## PdSc (space group Pm-3m)
AM05 results
formation energy: -0.87 eV/atom
measured: formation enthalpy = -179 kJ/mol, or -0.926 eV/atom

## Ti6NiPt (space group Pm-3), 1 + 1 superlattice
WC results
remark: doubtful: it includes the strain energy of another functional's geometry
formation energy: -0.43 eV/atom

## LiBe4H5(BH4)4 (space group P-4)
HSE results
formation energy: -0.16 eV/atom

## ZnCd$_{3}$S$_{3}$Se (space group P4/mmm)
SOGGA results
remark: doubtful: it includes the strain energy of another functional's geometry
formation energy: -0.45 eV/atom

## ReBaH$_{9}$ (space group P6$_{3}$/mmc)
r²SCAN results
formation energy: -0.35 eV/atom

## Ga$_{2}$ZnAuBa (space group I-4m2)
PET-MAD-S 1.6 (machine-learned potential) results
formation energy: -0.52 eV/atom

## AlIn$_{3}$N$_{3}$Sb (space group Pm)
GGA-PBEsol results
formation energy: -0.10 eV/atom

## GaCuMg$_{6}$ (space group I4/mmm)
HSE results
remark: doubtful: it includes the strain energy of another functional's geometry
formation energy: -0.03 eV/atom

## Mg2AlO4 (space group I4/mmm)
r²SCAN-L results
remark: doubtful: it includes the strain energy of another functional's geometry
formation energy: -2.43 eV/atom

## Mo$_{6}$GeSi (space group Pm-3)
GGA-PBEsol results
formation energy: -0.29 eV/atom

## La$_{2}$AsBi (space group R-3m)
r²SCAN results
formation energy: -1.56 eV/atom

## C$_{20}$H$_{18}$CdN$_{2}$O$_{10}$ (space group P-1)
r²SCAN+rVV10 results
formation energy: -0.40 eV/atom

## Ni$_{2}$CoRuSi$_{8}$ (space group R-3m)
GGA-PBEsol results
formation energy: -0.48 eV/atom

## TaYN$_{2}$O (space group Ima2)
r²SCAN results
formation energy: -2.21 eV/atom

## Sr2MgRuO6 (space group Fm-3m)
r²SCAN results
formation energy: -2.38 eV/atom

## SnPdPtMg (space group F-43m)
r²SCAN results
formation energy: -0.68 eV/atom

## Ba2Ag2S3 (space group C2/m)
r²SCAN+rVV10 results
formation energy: -1.42 eV/atom

## Zr$_{3}$ScN$_{5}$ (space group Cm)
r²SCAN results
formation energy: -1.83 eV/atom

## BaCsBr$_{3}$ (space group Pnma)
optPBE-vdW results
formation energy: -2.39 eV/atom

## FeMoV$_{6}$ (space group Cmmm)
r²SCAN results
formation energy: -0.05 eV/atom

## InNi$_{8}$ (space group I4/mmm)
DFT-LDA results
remark: doubtful: it includes the strain energy of another functional's geometry
formation energy: 0.04 eV/atom

## MgLiBO$_{3}$ (space group P-6)
r²SCAN+U results
formation energy: -2.79 eV/atom

## calciborite (CaB2O4) (space group Pccn)
r²SCAN results
formation energy: -2.94 eV/atom
measured: CaB2O4 (orthorhombic, Pbcn): formation enthalpy = -2031 kJ/mol

## Mo$_{4}$ZrHfO$_{16}$ (space group C2)
r²SCAN results
formation energy: -2.60 eV/atom

## Cs₄ZnSb₂ (space group R3̄m)
r²SCAN results
formation energy: -0.59 eV/atom

## Ba$_{6}$SbAs$_{2}$I$_{3}$ (space group C2/m)
r²SCAN+rVV10 results
formation energy: -1.72 eV/atom

## Na$_{5}$Ge$_{2}$Se$_{5}$ (space group P-1)
r²SCAN+rVV10 results
formation energy: -0.97 eV/atom

## Ti$_{2}$CAs (space group R3m)
rVV10 results
formation energy: -0.79 eV/atom

## AlNiCrTi (space group F-43m)
r²SCAN+rVV10 results
remark: doubtful: it includes the strain energy of another functional's geometry
formation energy: -0.31 eV/atom

## CdHg$_{4}$Se$_{4}$Te (space group Imm2)
GGA-PBEsol results
formation energy: -0.25 eV/atom

## Cu$_{3}$Ge (space group P6$_{3}$/mmc)
r²SCAN results
formation energy: 0.02 eV/atom

## Ca2NiAu (space group Amm2)
r²SCAN results
formation energy: -0.44 eV/atom